With DFT-PBEsol, we obtain for TiAl2Ru3 (space group P4/mmm) a second-order elastic constant C33 of 370.6 GPa, a second-order elastic constant C44 of 99.98 GPa, a VRH Poisson's ratio of 0.290, an aggregate compressional wave velocity V_P of 6.681 km s⁻¹, a polycrystalline transverse sound velocity of 3.633 km s⁻¹ and a Debye temperature from elastic constants of 506.7 K.
With r²SCAN with spin-orbit coupling, self-consistent, we obtain for antiperovskite Co3MgC a MAE per unit volume K in r2SCAN with self-consistent spin-orbit coupling of -1.39 MJ/m³ and a self-consistent r2SCAN magnetic anisotropy energy per magnetic atom of -0.233 meV.
Calculations on Fe2LuO4 (space group P1, #1) with r²SCAN+U yield a V/N of 12.3 A^3/atom. Experiment gives Fe2LuO4 (R-3m) a volume of 12.34 Å³/atom (diffraction).
Calculations on TcReV2 (space group Fm-3m, #225) with DFT-r2SCAN yield a V/N of 13.7 A^3/atom.
With PET-MAD-S 1.6 (machine-learned potential), we obtain for Sc4AsN3 (space group Cm, #8) (remark: without LO-TO splitting) a highest Γ-point phonon frequency of 591 cm-1.
Calculations on Hf3Os2Ge3 (space group Cmcm) with DFT-r2SCAN yield a density ρ of 13.66 g/cm³, an energy above the convex hull of competing phases of 129 meV/atom, a cohesive energy of 6.41 eV/atom and a DOS at the Fermi level of 0.50 per eV per atom.
Calculations on LaHI2 (space group P63/mmc, #194) with r²SCAN+rVV10 yield a density ρ of 5.46 g/cm³, an energy above the convex hull of competing phases of -70 meV/atom and a cohesive energy of 3.88 eV/atom.
Calculations on AlYScN3 (space group P3m1, #156) with r²SCAN+rVV10 yield an electron effective mass m* of 0.31 m_e.
With r²SCAN+rVV10, we obtain for Ra2PbF6 (space group I4/mmm) a total magnetic moment per atom of 0.00 μ_B/atom.
Calculations on FeCsO2 (space group I-42d, #122) with r²SCAN+rVV10 yield a density ρ of 5.09 g/cm³ and a cohesive energy of 4.69 eV/atom.
Calculations on Ag5Sr (space group P6/mmm, #191) with DFT-PBE yield a density ρ of 7.77 g/cm³, an energy above the convex hull of competing phases of -32 meV/atom, a cohesive energy of 2.57 eV/atom and a DOS at the Fermi level of 0.39 per eV per atom. In experiments on it, the density is 8.16 g/cm³ (hexagonal).
With DFT-PBEsol, we obtain for nitrogen on the oxygen site (site 1 of 3) in CoMg4O5 (space group R-3m, #166) (20% N) (remark: doubtful: the average over energy may be far from the value at the Fermi level itself, and can even change the other way) an average DOS within approximately ±0.4 eV of the Fermi level of 0.022 states/eV per atom.
With anisotropic Eliashberg theory in PBEsol, we obtain for SrRa3 (space group Pm-3m, #221) an anisotropic Eliashberg T_c of 0.0 K.
With CHGNet 0.3.0 (machine-learned potential), we obtain for CaCu5 (space group P6/mmm) a second-order elastic constant C44 of 31.11 GPa, a VRH Poisson's ratio of 0.336, an aggregate compressional wave velocity V_P of 4.421 km s⁻¹, a polycrystalline transverse sound velocity of 2.197 km s⁻¹ and a Debye temperature from elastic constants of 296.7 K.
With DFT-r2SCAN, we obtain for HoLaO2Te (space group I4mm, #107) a V/N of 20.6 A^3/atom.
With PET-OMAD-S (machine-learned potential), we obtain for ScAl3N4 (space group P3m1) a ΔE_f of -1.50 eV/atom.